Formula  Space group  Case  measured  Theory  Remark  Result
Ruddlesden-Popper Ba2ZrO4  I4/mmm  K on Ba's site, in the growth that favours it most  -  r2SCAN with HSE06 band edges  -  formation energy with Fermi level at valence band top (charge +1) 0.68 eV; formation energy with Fermi level at valence band top (charge 0) 1.01 eV; formation energy with Fermi level at valence band top (charge -1) 1.85 eV
Sr2Si5N8  Pmn2_1, #31  -  optical gap = 4.4 eV (approximate, reflection spectrum)  r2SCANh  -  calculated band gap 4.5 eV
Zr5TaSi4  P4/m  -  -  DFT-r2SCAN  -  mean Bader basin volume (Zr) 15.6 Å³; mean Bader basin volume (Ta) 20.3 Å³; mean Bader basin volume (Si) 20.9 Å³
V6PdGe  Pm-3, #200  -  -  DFT-r2SCAN  -  formation energy -0.2 eV/atom
CaSn0.125Zr0.875O3  Pnma, #62  randomly mixed alloy  -  DFT-r2SCAN  -  volume 13 Å³/atom
Y4Mg3Au  P4/mmm, #123  -  -  DFT-r2SCAN  -  volume 26 Å³/atom
BaMnTeO6  P312, #149  -  -  r2SCAN+U  without LO-TO splitting  highest zone-center phonon 694 cm-1
KCl (potassium chloride)  -  -  volume = 31.15 Å³/atom (diffraction)  PBE0  -  volume 32 Å³/atom
Ca3Cu8Zn  R3m  -  -  DFT-r2SCAN  -  interband ε2 (3 eV) 8.3; interband ε2 (5 eV) 5.0
La4PdPTe2  P2/m, #10  -  -  r2SCAN+rVV10  -  shear modulus 24.8 GPa; Young's modulus 65.9 GPa; Poisson ratio 0.33; density 6.41 g/cm³; hydrostatic bulk modulus 63.3 GPa; universal anisotropy index 0.56
Hf3ZrCo4  R-3m, #166  -  -  DFT-r2SCAN  -  colour CIELAB (L*) 72; colour CIELAB (a*) 2; colour CIELAB (b*) -6; colour CIELAB (C*) 6
NaGe2N3  Cmc2_1, #36  -  -  DFT-r2SCAN  -  bulk modulus 152 GPa